First-principles data

Task: estimate the r2SCAN+U+rVV10 result for RbCo2MnBr8 (space group #148).
Answer: calculated band gap 0.0 eV

Experiment gives Al2O3 (phase not stated) a Debye temperature of 1047 K.
Q: What does r²SCAN give for Al2O3 (aluminium oxide) (space group #33)?
A: The maximum phonon frequency is 952 1/cm, the highest zone-center longitudinal optical phonon frequency is 952 1/cm, the phonon band centre is 495 1/cm, the equivalent Debye temperature for the first phonon frequency moment is 950 K, the largest gap in the phonon spectrum is 0 1/cm and the vibrational zero-point energy is 92.1 meV/atom.

Q: What does r²SCAN give for PaMoO5 (space group C2/c)?
A: The E_hull is 57 meV/atom, the atomization energy per atom is 6.67 eV atom⁻¹, the ρ is 6.98 g/cm³ and the formation energy with SOC is -2.940 eV atom⁻¹.

Q: What does GGA-PBEsol give for Cs3Rb3ZnHg2Te3 (space group Imm2)?
A: The atomic volume is 40 A^3/atom.

When NaCl (Fm-3m) is measured, the band gap is 9.0 eV (approximate, optical absorption).
Task: estimate the G₀W₀@r2SCAN result for NaCl (table salt) (at the r2SCAN geometry).
Answer: calculated band gap 8.7 eV

Q: What does r2SCAN+rVV10 give for Hf3AlN (001) grown on Ti3Al (0001)?
A: The work of separation (WoS) is 3.50 J/m², the shortest nearest-neighbour distance across the interface is 2.58 angstrom and the Φ(film) − Φ(substrate) is -0.35 eV.

Task: estimate the HSE06 + spin-orbit coupling result for holes in AcOBr (actinium oxybromide) (space group #129).
Answer: maximum S²σ/τ at room temperature 9.6 ×10¹⁰ W/(m K² s), maximum S²σ/τ at 600 K 25 ×10¹⁰ W/(m K² s) and maximum S²σ/τ at 900 K 40 ×10¹⁰ W/(m K² s)

Q: What does r²SCAN give for a neutral missing Mo atom (VMo) in Hf2Mo3Si (space group #194) (36-atom host supercell)?
A: The avg. 1NN radial relaxation around the defect (+ outward, − inward) is -0.066 angstrom and the maximum host-atom displacement is 0.136 angstrom.

Task: estimate the HSE result for RbAg2PSe4 (space group #23).
Answer: calculated minimum vertical gap between the valence and conduction bands 1.30 eV and calculated E_g (with SOC) 1.31 eV

Task: estimate the r2SCAN+U+rVV10 result for RbTlVCl4 (space group #107).
Answer: formation enthalpy -1.7 eV atom⁻¹

Q: What does GGA-PBEsol give for CuMnZrS4 (space group Imma)?
A: The atomic volume is 18 A^3/atom.

Task: estimate the BEEF-vdW result for Mg4Au2In (space group #166).
Answer: D(E) averaged from about 0.2 eV below to about 0.2 eV above E_F 0.358 states/eV per atom

Task: estimate the r2SCAN with HSE06 band edges result for a substitutional Au impurity at the Hf site (AuHf) in baddeleyite-type hafnium dioxide.
Answer: charge-state transition level (1−/2−) referenced to the VBM 3.26 eV, charge-state transition level (1−/2−) under the CBM 2.43 eV, charge-state transition level (2−/3−) referenced to the VBM 3.77 eV and charge-state transition level (2−/3−) under the CBM 1.92 eV

Q: What does r²SCAN give for Pt6Ge2Si (space group #189)?
A: The calculated band gap is 0.0 eV.

Q: What does r²SCAN give for Al15Ge16SbO48 (space group #149)?
A: The ρ is 4.28 g/cm³, the formation energy with respect to competing phases is 74 meV/atom and the atomization energy per atom is 5.54 eV atom⁻¹.

Q: What does r²SCAN give for LaMgIr2Ge2 (space group #164)?
A: The 4s-projected electron count per Ge site in the occupied bands is 1.4, the band center ε_4s − E_F of occupied Ge states is -9.45 eV, the 4p-projected electron count per Ge site in the occupied bands is 3.0 and the band center ε_4p − E_F of occupied Ge states is -3.84 eV.

Task: estimate the r2SCAN with HSE06 band edges result for LaSi on Si(001), with segregated Sb (remark: this method failed its lab check).
Answer: Schottky barrier to the conduction band 0.24 eV and Schottky barrier to the valence band 0.88 eV

Task: estimate the r²SCAN result for La2Cu2Al (space group P4/mbm).
Answer: ε_1 at 633 nm -1.8 and imaginary part of the dielectric function at 633 nm 16

Task: estimate the vdW-DF2 result for In2Ge2Te7 (space group #227).
Answer: atomic volume 38 A^3/atom

As measured, MgNi3C (Pm-3m) has a plasma energy of 2.11 eV (polycrystal, 300 K, Drude-Lorentz fit to infrared conductivity).
Q: What does r²SCAN give for antiperovskite MgNi3C?
A: The plasma energy ħω_p is 3.51 eV, the √⟨v_F²⟩ is 2.08 ×10⁵ m/s, the ρ·λ is 12.0 ×10⁻¹⁶ Ω m² and the current spin polarization is 12 %.

Task: estimate the r²SCAN result for BaPd8P2 (space group #12).
Answer: plasma energy ħω_p 3.55 eV, √⟨v_F²⟩ 4.85 ×10⁵ m/s, ρ·λ 20.1 ×10⁻¹⁶ Ω m², ω_p,min 2.53 eV, largest principal plasma frequency 4.26 eV and resistivity × MFP along the best axis 15.2 ×10⁻¹⁶ Ω m²

Q: What does vdW-DF2 give for BeHg2ZnTe4 (space group #160)?
A: The formation enthalpy is -0.1 eV atom⁻¹.

Task: estimate the HSE result for Ni5SbP (space group #123).
Answer: calculated band gap 0.0 eV

Q: What does HISS give for CsK4CuO2Se (space group P4/mmm) (+1.5% uniaxial strain along [001])?
A: The calculated direct band gap is 3.103 eV.

Task: estimate the r2SCAN+rVV10 result for the (001) facet of BaP2 (space group #14) (top layer P, then Ba and P).
Answer: half the trace of the surface stress tensor (tensile positive) 0.8 N/m

Task: estimate the r²SCAN result for MgHfP2 (space group R-3m).
Answer: dip position in the reflection spectrum 400 nm and reflectivity at the dip 27 %

Q: What does DFT-LDA give for AgNCO (space group #11) (+2% equibiaxial strain in (001))?
A: The E_strain is 0.745 meV/atom and the average in-plane stress (σ_xx + σ_yy)/2 (tensile > 0) is 0.613 GPa.

Task: estimate the HSE result for AlB2P3 (space group #156) (same cell size and shape as AlB2As3).
Answer: calculated band gap 1.5 eV

Task: estimate the r²SCAN result for Na2CuInF8 (space group P-1).
Answer: minimum Cu–F interatomic distance 1.76 angstrom, minimum In–F interatomic distance 2.03 angstrom and minimum Na–F interatomic distance 2.24 angstrom

Task: estimate the r2SCAN+rVV10 result for BaSi2O5 (100) grown on RbLuO2 (10-14).
Answer: work of separation (WoS) 0.72 J/m², shortest nearest-neighbour distance across the interface 2.49 angstrom and dipole potential step across the interface -0.57 eV

Task: estimate the r²SCAN result for monoclinic Mg4Zn7.
Answer: energy width ΔE of the hyperbolic window 0.00 eV and avg. Im ε_inter for λ from 800 to 2500 nm 94

Q: What does HSE give for hexagonal zirconium(II) oxide (remark: doubtful: the average over energy may be far from the value at the Fermi level itself, and can even change the other way)?
A: The D(E) averaged from about 0.4 eV below to about 0.4 eV above E_F is 0.024 states/eV per atom.